Calculated properties

DFT-r2SCAN gives SrAuCuSi2 in I-4m2 (+1.6% uniaxial strain along [001]) a lowest optical phonon at the zone centre (negative if imaginary) of 73.91 cm⁻¹.
r²SCAN+rVV10 gives Cs2HgPo in Fm-3m a distance to the next valence band of 0.06 eV.
r²SCAN+rVV10 gives Ba2ZnSb2 in Ibam a percent change of axes for 1 percent of volume (a) of 0.34, a percent change of axes for 1 percent of volume (b) of 0.33 and a percent change of axes for 1 percent of volume (c) of 0.33.
DFT-r2SCAN gives pyrochlore yttrium dititanate in Fd-3m an elastic constant (C11) of 362 GPa, an elastic constant (C12) of 124 GPa and an elastic constant (C44) of 105 GPa. When Y2Ti2O7 (Fd-3m) is measured, the C11 is 329.5 GPa (single crystal, resonant ultrasound spectroscopy) and the C44 is 97.2 GPa (at room temperature, by resonant ultrasound spectroscopy, on a single crystal).
DFT-r2SCAN gives Sr3B2S6 in C2/m a formation energy of -1.53 eV per atom.
PET-OMAD-S (machine-learned potential) gives the (010) surface of HfZr4CN4 in Imm2 (9.1 Å slab) a surface energy of 1.47 J/m².
r²SCAN+SOC predicts that LaMnAuGe2 in I-4m2 has a magnetic anisotropy constant of -2.96 MJ/m³, a magnetic anisotropy energy of -1.9 meV per magnetic atom and a spin magnetisation of 0.47 T.
r²SCAN+U shifted to the HSE06 gap gives Li6Fe5O12 in C2 a calculated onset above band gap of 0.14 eV, an onset of direct absorption at 10 per μm of 1.71 eV, a direct absorption at 589 nm of 31 per μm and an efficiency of an ideal solar cell 0.5 μm thick by direct absorption of 27.8 %.
DFT-r2SCAN gives the (010) surface of Fe2Nb2O7 in C2/m (12.1 Å slab) a net magnetic moment of 0.73 μB per atom.
r²SCAN+rVV10 shifted to the HSE06 gap predicts that beta-Zn2(SeO3)Cl2 has a refractive index at long wavelengths of 1.78, an electronic permittivity of 3.19, a refractive index at 589 nm of 1.81, a birefringence at long wavelengths of 0.069, a birefringence at 589 nm of 0.073 and a Abbe number of 39. Measurements on Zn2(SeO3)Cl2 (sophiite, Pccn) find a refractive index of 1.726 (at 589 nm, middle principal value).
DFT-r2SCAN predicts that SnSi2CGe2 in Imm2 (remark: without LO-TO splitting) has a highest zone-center phonon frequency of 535 cm⁻¹.
DFT-r2SCAN gives SrCu4Ag in F-43m a nearest neighbours (Cu–Cu) of 2.53 Å, a nearest neighbours (Cu–Ag) of 3.01 Å and a nearest neighbours (Sr–Cu) of 3.02 Å.
r²SCAN shifted to the HSE06 gap+SOC predicts that Lu2CI2 in P-3m1 has a calculated onset above band gap of 0.95 eV, an onset of direct absorption at 10 per μm of 1.77 eV, a direct absorption at 589 nm of 19 per μm and an efficiency of an ideal solar cell 0.5 μm thick by direct absorption of 9.4 %.
r²SCAN+U+rVV10 predicts that RbCdVBr6 in C2 has a net magnetic moment of 0.00 μB per atom.
r²SCAN+U+rVV10 gives Rb2TiBr5 in Pmmm an electron density of states mass of 8.7 m_e, an effective density of conduction states at 300 K of 6.4e+20 per cm³, a distance to the next conduction band of its spin of 0.01 eV, a hole mass of 16 m_e, a hole density of states mass of 10 m_e and an effective density of valence states at 300 K of 8.3e+20 per cm³.
DFT-r2SCAN gives barium chromate in P21/c a volume of 16.2 Å³ per atom. In the lab, BaCrO4 (Pnma) shows a volume of 15.38 Å³/atom (diffraction).
DFT-r2SCAN gives Ca3Ir4In7 in C2/m a formation energy of -0.44 eV per atom.
DFT-r2SCAN gives a random alloy of Ba4Nb0.25Ta1.75O9 in P63/m a volume of 17.7 Å³ per atom.
DFT-HSE06 gives K2Au(IO3)5 in Cmc21 a calculated band gap of 3.34 eV.
r²SCAN+D3(BJ) predicts that C3H12AlN in R3m (remark: doubtful) has a mean electron effective mass of 1.63 electron masses.
DFT-HSE06 gives ScSe2S in Cmcm a calculated band gap of 0.00 eV.
DFT-r2SCAN gives Ti6SiAs in Pm-3 a volume of 15.6 Å³ per atom.
HSE06+SOC gives Zn2Sn2Sb3As in C2 a undoped Seebeck coefficient (300 K) of -377 μV/K, a undoped Seebeck coefficient (600 K) of -198 μV/K and a undoped Seebeck coefficient (900 K) of -137 μV/K.
PET-MAD-S 1.6 (machine-learned potential) predicts that Ta2HfC2Si in I4mm has a lowest optical phonon at the zone centre (negative if imaginary) of 81.48 cm⁻¹.
r²SCAN+U gives Pb3Mn3(TeO6)(PO4)2 in P321 an effective density of valence states at 300 K of 2.1e+20 per cm³, a distance to the next valence band of its spin of 0.14 eV and a distance to the valence top of the other spin of 0.21 eV.
r²SCAN+rVV10 gives a GeI2/In2Se3-up van der Waals heterostructure a binding energy of 11.4 meV/Å², a spacing of 3.63 Å and an interface dipole of -0.138 eV.
DFT-r2SCAN predicts that ScAg4 on 4H-SiC(000-1) has an interface energy of 1.49 J/m².
DFT-HSE06 predicts that Li substituting for Ca in pectolite (NaCa2Si3O8(OH)) (2i site at (0.36, 0.42, 0.15)) (remark: further charges may be stable) has a transition level above valence band (0/-1) of 1.13 eV and a transition level below conduction band (0/-1) of 5.63 eV.
PBEsol+DMFT predicts that LaMn2Si2N in Cmmm has a largest lasting moment of a d shell in the paramagnet of 2.299 μB and a largest instantaneous moment of a d shell of 2.797 μB.
r²SCAN+rVV10 predicts that Cs3Ba5Pt4Zn3C12P in P3m1 (non-spin-polarized) has a formation energy of -0.40 eV per atom.
r²SCAN+rVV10 predicts that C8H8Cl2O4S in P-1 has a field gradient Vzz (S) of -25.1 ×10²¹ V/m², a field gradient's asymmetry (S) of 0.69, a quadrupole coupling size (S) of 42.2 MHz and a highest NQR line (S) of 22.7 MHz.
r²SCAN+U predicts that cobalt pyroborate in P-1 has a mean phonon frequency (Co) of 202 cm-1, a mean phonon frequency (B) of 896 cm-1 and a mean phonon frequency (O) of 514 cm-1.